## Sn3N4 (γ, spinel, Fd-3m, Z = 8)
Experimental results
conventional cell volume: 738 Å³, or 13.18 Å³ per atom

## KBaPSe4 (Pnma, Z = 4, diffraction)
Experimental results
conventional cell volume: 867.2 Å³, or 30.97 Å³ per atom

## K3NaOs2O9 (P63/mmc, Z = 2, 293 K, diffraction)
Experimental results
conventional cell volume: 446 Å³, or 14.87 Å³ per atom

## Al3Ta (D022, I4/mmm, Z = 2)
Experimental results
conventional cell volume: 126.3 Å³, or 15.78 Å³ per atom

## MgCuSn (F-43m, Z = 4)
Experimental results
conventional cell volume: 240.6 Å³, or 20.05 Å³ per atom

## SrPd2Sb2 (CaBe2Ge2 type, P4/nmm, 10 atoms per cell, polycrystal, 298 K, 1.9 K superconducting phase (HSP), powder XRD)
Experimental results
conventional cell volume: 229.4 Å³, or 22.94 Å³ per atom

## Zn (hexagonal, P63/mmc, 2 atoms per cell)
Experimental results
conventional cell volume: 31.57 Å³, or 15.78 Å³ per atom

## MnSiRu2 (Fm-3m, Z = 4, powder)
Experimental results
conventional cell volume: 204 Å³, or 12.75 Å³ per atom

## C2H11O8N9 (Cc, 120 atoms per cell, 100 K, diffraction)
Experimental results
conventional cell volume: 1094 Å³, or 9.11 Å³ per atom

## U (γ, A2, Im-3m, 2 atoms per cell, high-temperature phase)
Experimental results
conventional cell volume: 43.76 Å³, or 21.88 Å³ per atom

## CsNa2Fe3P4ClO14 (C2/c, Z = 4, 273 K, diffraction)
Experimental results
conventional cell volume: 1321 Å³, or 13.21 Å³ per atom

## MgGa2Se4 (defect chalcopyrite-like, tetragonal, I-4, 14 atoms per cell, single crystal, 300 K, single-crystal XRD)
Experimental results
conventional cell volume: 348.5 Å³, or 24.89 Å³ per atom